First-principles data

Zn4Au3AgCa2 (P-4m2) | DFT-r2SCAN | volume 19.9 A^3/atom
Hg8CoAs7P8 (P1) | DFT-r2SCAN | volume 24.3 A^3/atom
W3NbO8 (Pmmm) | r2SCAN+U | volume 11.8 A^3/atom
Al2Ga3N3P2 (R3m) | HISS | volume 14.1 A^3/atom
InSbSSe2 (P3m1), uniaxially strained by -0.5% along [11-20] | DFT (LDA) | volume 23.8 A^3/atom
La3Au3Bi4 (I-43d) | DFT-PBEsol | volume 27.0 A^3/atom
AuSbAs2 (C2/m) | DFT-r2SCAN | volume 22.5 A^3/atom
ordered Al0.25Ga0.75P0.5As0.25Sb0.25 (Pmm2) | GFN1-xTB (tight binding) | volume 23.7 A^3/atom
Pd2Ni2Pt4Li (Imm2) | PET-OMat-S (machine-learned potential) | volume 14.1 A^3/atom
AlAs | revPBE | volume 23.9 A^3/atom [observed: volume 22.67 Å³/atom (diffraction)]
V3Te (Pm-3n) | DFT-r2SCAN | volume 14.6 A^3/atom
CaClI (C2/m), uniaxially strained by +3% along [001] | SevenNet-l3i5+D3(BJ) (machine-learned potential) | volume 34.3 A^3/atom
Ga6NiFe (Pmn21) | r2SCAN+rVV10 | volume 15.4 A^3/atom
Cs3PO4 (Pnma) | DFT-r2SCAN | volume 22.1 A^3/atom
Ti6Sn2As (P-62m) | DFT-HSE06 | volume 17.7 A^3/atom
Mn8CrNb3 (Cm) | DFT-r2SCAN | volume 14.6 A^3/atom
SnGa2Ni2 (P-3m1) | DFT-HSE06 | volume 15.2 A^3/atom
Cu2ZnSnS4 (I-42m) | DFT-HSE06 | volume 20.2 A^3/atom [observed: Cu2ZnSnS4 (I-4): volume 20.02 Å³/atom (293 K, diffraction)]
Pd4Te3Br4 (P-1) | HSE06+D3 | volume 25.4 A^3/atom
Ba3SrBi2O (Immm) | PBEsol+D3 | volume 34.0 A^3/atom
NbInS2 (P63/mmc) | DFT-r2SCAN | volume 20.4 A^3/atom
scheelite-type NaIO4 (I41/a) | DFT-r2SCAN | volume 13.9 A^3/atom [observed: volume 14.18 Å³/atom (diffraction)]
TmCuMo2O8 (I-4) | DFT-r2SCAN | volume 11.7 A^3/atom
Mg2Ge2As3P (C2) | PET-OMAD-S (machine-learned potential) | volume 23.9 A^3/atom
ordered Na0.2Li0.8Cl (C2/m) | DFT-r2SCAN | volume 17.8 A^3/atom
Pt15RuS16 (I-4) | DFT-r2SCAN | volume 17.2 A^3/atom
Bi2SnO5 (Pnma) | DFT-r2SCAN | volume 15.3 A^3/atom
RaS2 (C2/c), biaxially strained by +0.8% in the (001) plane | DFT-HSE06 | volume 32.3 A^3/atom
VScO4 (P2/c), external pressure of 3 GPa | PET-OMat-S (machine-learned potential) | volume 10.5 A^3/atom [observed: VScO4 (I41/amd) at ambient pressure: volume 11.72 Å³/atom (diffraction)]
CuH4WNTe4 (I-4) | SCAN+rVV10 | volume 20.5 A^3/atom
La2Zn3Ga2 (C2/m) | DFT-HSE06 | volume 22.0 A^3/atom
TiIrCu2 (P4/mmm) | PET-OMat-S (machine-learned potential) | volume 13.4 A^3/atom